{"compound": "CsNaIrCl₆", "space_group": "P312", "method": "r2SCAN+rVV10", "formation energy [eV/atom]": -1.4}
{"compound": "FeCoAl₂", "space_group": "P4/mmm", "system": "(111) facet", "method": "r²SCAN", "work function [eV]": 4.7}
{"compound": "spinel dilithium tetrachlorozincate", "system": "free carriers (electrons)", "method": "HSE06 + SOC", "highest power factor over relaxation time (with a coefficient of at least 100 microvolt per K, 300 K) [×10¹⁰ W/(m K² s)]": 2.7, "highest power factor over relaxation time (with a coefficient of at least 100 microvolt per K, 600 K) [×10¹⁰ W/(m K² s)]": 12}
{"compound": "NaZnHP₂O₇", "space_group": "P-1", "method": "r²SCAN", "mean Bader charge (Na) [e]": 0.91, "mean Bader charge (Zn) [e]": 1.47, "mean Bader charge (H) [e]": 0.66, "mean Bader charge (P) [e]": 3.88, "mean Bader charge (O) [e]": -1.54}
{"compound": "La₅Sn₂O₁₂", "space_group": "C2/m", "method": "r²SCAN", "rms displacement along one axis at 0 K (La) [Å]": 0.034, "rms displacement along one axis at 0 K (Sn) [Å]": 0.031, "rms displacement along one axis at 0 K (O) [Å]": 0.059}
{"compound": "LaMg₄Cu", "space_group": "P-62m", "system": "(0001) facet, outermost layer 3 Mg, subsurface LaMgCu", "method": "r²SCAN", "work function [eV]": 3.6}
{"compound": "manganese monosulfide (MnS)", "space_group": "P6₃/mmc", "system": "(10-10) facet", "method": "r2SCAN+U", "surface energy [J/m2]": 0.7}
{"compound": "MgPtAu₂O₄", "space_group": "P2/m", "system": "free carriers (electrons)", "method": "HSE06 + SOC", "Seebeck coefficient at 600 K (doping 1e+18 per cm³) [μV/K]": -623, "Seebeck coefficient at 600 K (doping 1e+19 per cm³) [μV/K]": -430, "Seebeck coefficient at 600 K (doping 1e+20 per cm³) [μV/K]": -241, "Seebeck coefficient at 600 K (doping 1e+21 per cm³) [μV/K]": -94}
{"compound": "K₃CdF₇", "space_group": "Cm", "method": "r2SCAN shifted to the HSE06 gap", "refractive index at long wavelengths": 1.45, "electronic permittivity": 2.11, "refractive index at 589 nm": 1.48, "birefringence at long wavelengths": 0.213, "birefringence at 589 nm": 0.258, "onset of direct absorption at 1 per μm [eV]": 2.74}
{"compound": "ZnGaAlO₄", "space_group": "Imma", "system": "Si_{Ga}", "method": "HSE06", "transition level above valence band (+1/0) [eV]": 5.05, "transition level below conduction band (+1/0) [eV]": 0.05}
{"compound": "amorphous Sn65In28Ga7 oxide", "method": "r2SCAN+rVV10", "remark": "a learned potential made the glass", "Cahill-Pohl minimum thermal conductivity at 300 K [W/(m K)]": 0.95, "Cahill-Pohl minimum thermal conductivity at high temperature [W/(m K)]": 1.1, "longitudinal speed of sound [km/s]": 5.19, "transverse speed of sound [km/s]": 2.65}
{"compound": "Ca4Pd3Pt", "space_group": "P4/mmm", "method": "r²SCAN", "unscreened plasma energy of free electrons [eV]": 3.76, "least unscreened plasma energy over polarisations [eV]": 3.70, "lowest plasmon [eV]": 9.99, "plasmonic quality −ε1/ε2 at 633 nm": 1.2, "sunlight absorbed by an opaque piece [%]": 31, "daylight through a 10 nm film [%]": 44}
{"compound": "TeO2", "space_group": "Ima2", "method": "HSE06", "calculated least direct gap [eV]": 4.03, "calculated band gap with spin-orbit coupling [eV]": 3.78, "calculated least direct gap with spin-orbit coupling [eV]": 3.91, "measured": "TeO2 (alpha-TeO2 (paratellurite), P41212): smallest direct gap = 3.79 eV (powder, diffuse reflectance spectroscopy); TeO2 (α, P41212): optical gap = 3.75 eV"}
{"compound": "AgZn2AlTe4", "space_group": "I-42m", "system": "(101) surface, ending in half a plane of Ag over Te", "method": "r2SCAN+rVV10", "tensile surface stress averaged over directions [N/m]": 0.0}
{"compound": "ZrSnSe₃S", "space_group": "Pmn2₁", "method": "r2SCAN+rVV10", "mean Bader basin volume (Zr) [Å³]": 13.2, "mean Bader basin volume (Sn) [Å³]": 16.5, "mean Bader basin volume (Se) [Å³]": 31.7, "mean Bader basin volume (S) [Å³]": 29.6}
{"compound": "calcium tungsten oxide (CaWO₄)", "space_group": "P2₁/c", "method": "r²SCAN", "calculated least direct gap with spin-orbit coupling [eV]": 1.69}